Ionization energy
- actinium: 5.38 eV
- holmium: 6.02 eV